First-principles data

Q: What does MS1 give for Cd2Ta2O7 in Fd-3m?
A: The theoretical bandgap is 2.44 eV.
As measured, it has a band gap of 3.35 eV.

Task: estimate the DFT (r2SCAN) result for TlCuMg4 in I422.
Answer: theoretical bandgap 0.00 eV

Task: estimate the r2SCAN+U result for FeLaNaO4 in I4mm.
Answer: theoretical bandgap 0.00 eV

Q: What does MS-B86bl give for AgLa5 in P4/mmm (ε_biax = +3% in the (110) plane, all other strains zero)?
A: The theoretical bandgap is 0.00 eV.

Task: estimate the hybrid DFT (HSE06) result for Sc3Na2CsSe6 in Cm.
Answer: theoretical bandgap 2.37 eV

Task: estimate the RS-DDH result for Al2Se2S in Cm.
Answer: theoretical bandgap 3.27 eV

Q: What does hybrid DFT (HSE06) give for Cr2PdSe4 in Fd-3m?
A: The theoretical bandgap is 0.00 eV.

Task: estimate the HSE12 result for Al5GaN5P in P3m1.
Answer: theoretical bandgap 0.00 eV

Task: estimate the DFT (r2SCAN) result for Fe2DySiC in Cmcm (remark: 4f levels left out).
Answer: theoretical bandgap 0.00 eV

Task: estimate the B1WC result for C6H15Cl3CuN2O in Pna2_1 (pressurized to 0.5 GPa).
Answer: theoretical bandgap 2.69 eV

Task: estimate the hybrid DFT (HSE06) result for PmCs3Sb2O6 in P-3m1 (remark: 4f levels left out).
Answer: theoretical bandgap 3.93 eV

Task: estimate the mTASK result for BaNaP3O9 in P2_12_12_1 (structure relaxed at the r²SCAN level).
Answer: theoretical bandgap 8.93 eV

Task: estimate the hybrid DFT (HSE06) result for ZnTiN2 in P3m1.
Answer: theoretical bandgap 2.20 eV

Q: What does DFT (r2SCAN) give for Nb2Sr4O9 in C2/c?
A: The theoretical bandgap is 3.40 eV.

Task: estimate the hybrid DFT (HSE06) result for FeZr2Si2 in C2/m (-1.5% uniaxial deformation along [001], cell otherwise fixed).
Answer: theoretical bandgap 0.00 eV

Task: estimate the DFT (r2SCAN) result for TiZrC in C2/m.
Answer: theoretical bandgap 0.00 eV

Task: estimate the r2SCAN+rVV10 result for Ba2ZnP2 in Ibam.
Answer: theoretical bandgap 0.84 eV

Q: What does r2SCAN+rVV10 give for YbCaAsBr in R3m?
A: The theoretical bandgap is 0.00 eV.

Q: What does hybrid DFT (HSE06) give for SnAuNi in I4/mmm (uniaxial strain ε = -1.5% along [100])?
A: The theoretical bandgap is 0.00 eV.

Q: What does hybrid DFT (HSE06) give for Np2MnLiO8 in Cmmm?
A: The theoretical bandgap is 2.35 eV.

Task: estimate the hybrid DFT (HSE06) result for VPbTeO6 in P-31c.
Answer: theoretical bandgap 2.85 eV

Q: What does DFT (r2SCAN) give for PaNiKS3 in Cmcm?
A: The theoretical bandgap is 0.66 eV.

Q: What does DFT (r2SCAN) give for MgSc4 in I4/mmm?
A: The theoretical bandgap is 0.00 eV.

Task: estimate the HISS+SOC result for In5RuLa in P4/mmm.
Answer: theoretical bandgap 0.00 eV

Task: estimate the DFT-LDA result for In2Ni4Ti4SbAs in I-4.
Answer: theoretical bandgap 0.49 eV

Task: estimate the DFT (PBEsol) result for Ga3AuZr2 in R-3m (ε_biax = +2.4% in the (11-20) plane, all other strains zero).
Answer: theoretical bandgap 0.00 eV

Task: estimate the HSE06+D3 result for Al2BeSiS6 in Cmc2_1.
Answer: theoretical bandgap 2.60 eV

Task: estimate the optB88-vdW result for Al3AgBa in I4mm.
Answer: theoretical bandgap 0.00 eV

Q: What does DFT-LDA give for Sr6CTeCl6 in P4/mmm?
A: The theoretical bandgap is 0.00 eV.

Q: What does DSH+SOC give for Au2Rb5CsBr4 in C2/m?
A: The theoretical bandgap is 4.76 eV.

Q: What does hybrid DFT (HSE06) give for vanadium sesquioxide in P2_1/c?
A: The theoretical bandgap is 2.34 eV.
In experiments on V2O3 (monoclinic, antiferromagnetic insulator, C2/c), the band gap is 0.75 eV (single crystal, optical conductivity).

Task: estimate the HSE06@PBE result for the (001) facet of sodium chloride (11.2 Å thin film).
Answer: theoretical bandgap 6.38 eV
As measured, bulk NaCl (Fm-3m) has a band gap of 9.0 eV.